At the PET-OMAD-S (machine-learned potential) level, W4Rh in I4/m, #87 shows a second-order elastic constant C44 of 133.4 GPa, a νH of 0.353, an isotropic aggregate VP of 4.838 km s⁻¹, a polycrystalline transverse sound velocity of 2.304 km s⁻¹ and a θD^el of 310.4 K.

At the MACE-MPA-0 (machine-learned potential) level, ZrCr5Ga2 in P-4m2, #115 shows a second-order elastic constant C44 of 86.41 GPa, a νH of 0.277, an isotropic aggregate VP of 6.216 km s⁻¹, a polycrystalline transverse sound velocity of 3.454 km s⁻¹ and a θD^el of 478.7 K.

At the r2SCAN level, HfPdCuIn in F-43m, #216 shows a second-order elastic constant C44 of 78.35 GPa, a νH of 0.368, an isotropic aggregate VP of 4.286 km s⁻¹, a polycrystalline transverse sound velocity of 1.958 km s⁻¹ and a θD^el of 256.6 K.

According to PET-OMAD-S (machine-learned potential), Sc2Zr3N4 in P-3m1, #164 (remark: doubtful: the cell is unstable against strain in DFT) has a second-order elastic constant C44 of 75.77 GPa, a νH of 0.271, an isotropic aggregate VP of 7.244 km s⁻¹, a polycrystalline transverse sound velocity of 4.061 km s⁻¹ and a θD^el of 574.9 K.

At the PET-OMAD-S (machine-learned potential) level, In2Al2NSb3 in P-4m2, #115 shows a second-order elastic constant C44 of 31.74 GPa, a νH of 0.313, an empirically estimated Vickers hardness of 3.867 GPa, an isotropic aggregate VP of 4.229 km s⁻¹, a polycrystalline transverse sound velocity of 2.206 km s⁻¹ and a θD^el of 247.6 K.

According to PET-MAD-S 1.6 (machine-learned potential), AgScSiSe4 in I-4, #82 has a second-order elastic constant C44 of 14.40 GPa, a νH of 0.331, an isotropic aggregate VP of 3.204 km s⁻¹, a polycrystalline transverse sound velocity of 1.610 km s⁻¹ and a θD^el of 181.2 K.

At the PET-OMat-S (machine-learned potential) level, Mn3CoPd2 in P4/mmm, #123 shows a second-order elastic constant C44 of 88.34 GPa, a νH of 0.344, an isotropic aggregate VP of 4.676 km s⁻¹, a polycrystalline transverse sound velocity of 2.279 km s⁻¹ and a θD^el of 316.3 K.

According to MACE-MPA-0 (machine-learned potential), MnZn in P4/mmm, #123 has a second-order elastic constant C44 of 103.9 GPa, a νH of 0.269, an isotropic aggregate VP of 4.932 km s⁻¹, a polycrystalline transverse sound velocity of 2.772 km s⁻¹ and a θD^el of 385.1 K.

According to HISS, LaNiO6Br in P312 (on the lattice of LaNiO6I) has a second-order elastic constant C44 of 47.60 GPa, a maximum spin magnetic moment on a single atom of 1.771 μB, a νH of 0.285, an isotropic aggregate VP of 5.911 km s⁻¹, a polycrystalline transverse sound velocity of 3.242 km s⁻¹ and a θD^el of 454.6 K.

At the MACE-MPA-0+D3(BJ) (machine-learned potential) level, MgHgZn2Te4 in R3m, #160 shows a second-order elastic constant C44 of 12.42 GPa, a νH of 0.352, an isotropic aggregate VP of 3.392 km s⁻¹, a polycrystalline transverse sound velocity of 1.621 km s⁻¹ and a θD^el of 172.2 K.

At the MACE-MPA-0 (machine-learned potential) level, CaSn2Se3 in P-3m1, #164 shows a second-order elastic constant C44 of 33.64 GPa, a νH of 0.293, an isotropic aggregate VP of 3.901 km s⁻¹, a polycrystalline transverse sound velocity of 2.111 km s⁻¹ and a θD^el of 231.4 K.

According to MACE-MPA-0 (machine-learned potential), Sc2SnO in P6_3/mmc, #194 has a second-order elastic constant C44 of 56.68 GPa, a νH of 0.259, an isotropic aggregate VP of 5.490 km s⁻¹, a polycrystalline transverse sound velocity of 3.132 km s⁻¹ and a θD^el of 401.8 K.

At the PET-OMat-S (machine-learned potential) level, KHI2 in I4/mcm, #140 shows a second-order elastic constant C44 of 3.34 GPa, a νH of 0.280, an isotropic aggregate VP of 2.147 km s⁻¹, a polycrystalline transverse sound velocity of 1.187 km s⁻¹ and a θD^el of 118.1 K.

At the PBEsol level, YPt2In in Fm-3m, #225 shows a second-order elastic constant C44 of 39.80 GPa, a νH of 0.416, an isotropic aggregate VP of 3.636 km s⁻¹, a polycrystalline transverse sound velocity of 1.377 km s⁻¹ and a θD^el of 174.8 K.

At the MACE-MPA-0 (machine-learned potential) level, WPd4 in I4/mmm shows a second-order elastic constant C44 of 100.2 GPa, a νH of 0.321, an isotropic aggregate VP of 4.776 km s⁻¹, a polycrystalline transverse sound velocity of 2.450 km s⁻¹ and a θD^el of 328.1 K.

At the EAM (force field) level, FeCo3Ni3 in I4mm shows a second-order elastic constant C44 of 110.3 GPa, a νH of 0.325, an isotropic aggregate VP of 5.430 km s⁻¹, a polycrystalline transverse sound velocity of 2.763 km s⁻¹ and a θD^el of 413.2 K.

According to PET-OMat-S (machine-learned potential), Sc3CuZn3Si2 in P-62m, #189 has a second-order elastic constant C44 of 87.65 GPa, a νH of 0.220, an isotropic aggregate VP of 5.977 km s⁻¹, a polycrystalline transverse sound velocity of 3.582 km s⁻¹ and a θD^el of 463.4 K.

According to PET-MAD-S 1.6 (machine-learned potential), Ca2AgCuP2 in P-6m2, #187 has a second-order elastic constant C44 of 37.77 GPa, a νH of 0.239, an isotropic aggregate VP of 5.389 km s⁻¹, a polycrystalline transverse sound velocity of 3.155 km s⁻¹ and a θD^el of 385.6 K.

At the HSE06 level, rhombohedral LaAlO3 in R-3c (remark: doubtful: the cell is unstable against strain in DFT) shows a second-order elastic constant C44 of 112.6 GPa, a νH of 0.298, an isotropic aggregate VP of 6.996 km s⁻¹, a polycrystalline transverse sound velocity of 3.751 km s⁻¹ and a θD^el of 563.8 K. When it is measured, the C44 is 121 GPa (Brillouin scattering and ultrasound).

According to MACE-MPA-0 (machine-learned potential), Nb4W2CoAl in R-3m, #166 has a second-order elastic constant C44 of 55.25 GPa, a νH of 0.368, an isotropic aggregate VP of 5.192 km s⁻¹, a polycrystalline transverse sound velocity of 2.373 km s⁻¹ and a θD^el of 314.8 K.

At the PET-OMAD-S (machine-learned potential) level, Hg4Cd3Se2Te5 in R3m shows a second-order elastic constant C44 of 10.54 GPa, a νH of 0.367, an isotropic aggregate VP of 2.901 km s⁻¹, a polycrystalline transverse sound velocity of 1.329 km s⁻¹ and a θD^el of 139.4 K.

According to SevenNet-0 (machine-learned potential), LuY2Fe6Co3 in R-3m, #166 has a second-order elastic constant C44 of 36.19 GPa, a highest zone-center phonon frequency of the computed cell of 282.2 cm⁻¹, a LuY2Fe9–LuY2Co9 mixing energy (R-3m endmembers as reference) of -1.411 meV atom⁻¹, a νH of 0.339, an isotropic aggregate VP of 4.220 km s⁻¹ and a polycrystalline transverse sound velocity of 2.081 km s⁻¹.

According to PBEsol, MgCd2ZnO4 in P3m1, #156 has a second-order elastic constant C44 of 19.64 GPa, a νH of 0.395, an isotropic aggregate VP of 5.076 km s⁻¹, a polycrystalline transverse sound velocity of 2.112 km s⁻¹ and a θD^el of 295.9 K.

According to EAM (force field), Co4Cu5 in I4/mmm, #139 has a second-order elastic constant C44 of 93.18 GPa, a νH of 0.303, an isotropic aggregate VP of 4.909 km s⁻¹, a polycrystalline transverse sound velocity of 2.609 km s⁻¹ and a θD^el of 384.7 K.